r2SCAN+rVV10, harmonic, at constant volume gives tetragonal AsScTe (P4/nmm, tetragonal) a constant-volume heat capacity at 298 K (r2SCAN, harmonic approximation) of 71.4 J/(mol K).
r2SCAN gives orthorhombic AlGa3Sc2 (Fmmm, orthorhombic) a distance to the convex hull of 16 meV atom⁻¹, a crystal binding energy relative to isolated atoms of 3.95 eV atom⁻¹, an electronic DOS g(E_F) of 0.36 per eV per atom, a band value of the electronic specific heat coefficient of 5.10 mJ/(mol K²) and a density ρ of 5.13 g/cm^3.
PBEsol+DMFT predicts that SnTaMoS6 (P3m1) has an electronic specific heat coefficient of 7.101 mJ/(mol K²).
r2SCAN predicts that rock-salt indium(III) arsenide (InAs) has a Cv (T = 50 K) of 26.8 J/(mol K), a Cv (T = 100 K) of 41.4 J/(mol K), a Cv (T = 200 K) of 47.6 J/(mol K), a Cv (T = 298 K) of 48.8 J/(mol K), a Cv (T = 600 K) of 49.6 J/(mol K) and a Cv (T = 1000 K) of 49.8 J/(mol K). As measured, InAs (F-43m) has a heat capacity of 47.8 J/(mol K) (300 K).
PBEsol+DMFT gives a (010)-oriented surface of monoclinic C2HfN2Nb3 (Cm, monoclinic) (4.6 Å thick film) an electronic specific heat coefficient of 15.976 mJ/(mol K²).
r2SCAN gives cubic IrNbPb (F-43m, cubic) a lowest q = 0 optical phonon frequency ν_opt (minus sign if imaginary) of 157.1 cm⁻¹, a directionally averaged linear coefficient of thermal expansion (CTE) at room temperature of 6.596 ppm/K, a Grüneisen constant γ at room temperature of 1.801, a heat capacity at room temperature under constant pressure of 72.27 J/(mol K) and an entropy at 298.15 K of 109.41 J/(mol K).
r2SCAN gives monoclinic CoCuPdZr2 (P2_1/m, monoclinic) a distance to the convex hull of 105 meV atom⁻¹, a crystal binding energy relative to isolated atoms of 5.15 eV atom⁻¹, an electronic DOS g(E_F) of 0.71 per eV per atom, a band value of the electronic specific heat coefficient of 8.35 mJ/(mol K²) and a density ρ of 8.23 g/cm^3.
r2SCAN predicts that rhombohedral BiMg2O6Sc (R3, rhombohedral) has a vib. entropy (50 K) of 7 J/(mol K), a vib. entropy (100 K) of 31 J/(mol K), a vib. entropy (200 K) of 102 J/(mol K), a vib. entropy (298 K) of 170 J/(mol K), a vib. entropy (600 K) of 320 J/(mol K) and a vib. entropy (1000 K) of 442 J/(mol K).
r2SCAN gives La2NiSi2 (C2/m) a distance to the convex hull of 25 meV atom⁻¹, a crystal binding energy relative to isolated atoms of 5.13 eV atom⁻¹, an electronic DOS g(E_F) of 0.44 per eV per atom, a band value of the electronic specific heat coefficient of 5.15 mJ/(mol K²) and a density ρ of 5.81 g/cm^3.
PBEsol+DMFT gives Ti6HfV2In3 (Cmmm) an electronic specific heat coefficient of 42.97 mJ/(mol K²).
r2SCAN gives cubic CTi3Tl (Pm-3m, cubic) a distance to the convex hull of 15 meV atom⁻¹, a crystal binding energy relative to isolated atoms of 5.28 eV atom⁻¹, an electronic DOS g(E_F) of 0.58 per eV per atom, a band value of the electronic specific heat coefficient of 6.85 mJ/(mol K²), a density ρ of 7.83 g/cm^3 and a formation enthalpy with spin-orbit coupling of -0.556 eV atom⁻¹.
r2SCAN gives orthorhombic CuVZr (Amm2, orthorhombic) a distance to the convex hull of 53 meV atom⁻¹, a crystal binding energy relative to isolated atoms of 4.81 eV atom⁻¹, an electronic DOS g(E_F) of 0.93 per eV per atom, a band value of the electronic specific heat coefficient of 6.60 mJ/(mol K²) and a density ρ of 7.09 g/cm^3.
PBEsol predicts that rhombohedral AsPSc2 (R-3m, rhombohedral) has a lowest q = 0 optical phonon frequency ν_opt (minus sign if imaginary) of 198.9 cm⁻¹, a directionally averaged linear coefficient of thermal expansion (CTE) at room temperature of 9.656 ppm/K, a linear thermal expansion coefficient perpendicular to the c axis at room temperature of 9.672 ppm/K, an α_c at room temperature of 9.624 ppm/K, a Grüneisen constant γ at room temperature of 1.433 and a heat capacity at room temperature under constant pressure of 91.92 J/(mol K).
r2SCAN predicts that Ga2Al2As3Sb (Cmm2) has a lowest q = 0 optical phonon frequency ν_opt (minus sign if imaginary) of 71.68 cm⁻¹, a directionally averaged linear coefficient of thermal expansion (CTE) at room temperature of 5.026 ppm/K, a Grüneisen constant γ at room temperature of 0.664, a heat capacity at room temperature under constant pressure of 182.72 J/(mol K) and an entropy at 298.15 K of 249.04 J/(mol K).
r2SCAN gives tetragonal CaIn6Pt4 (I-42m, tetragonal) a distance to the convex hull of 25 meV atom⁻¹, a crystal binding energy relative to isolated atoms of 4.24 eV atom⁻¹, an electronic DOS g(E_F) of 0.45 per eV per atom, a band value of the electronic specific heat coefficient of 11.7 mJ/(mol K²), a density ρ of 10.26 g/cm^3 and a formation enthalpy with spin-orbit coupling of -0.662 eV atom⁻¹.
r2SCAN predicts that orthorhombic Al6Ni6Sc (Immm, orthorhombic) has a distance to the convex hull of 61 meV atom⁻¹, a crystal binding energy relative to isolated atoms of 4.72 eV atom⁻¹, an electronic DOS g(E_F) of 0.54 per eV per atom, a band value of the electronic specific heat coefficient of 16.4 mJ/(mol K²) and a density ρ of 5.51 g/cm^3.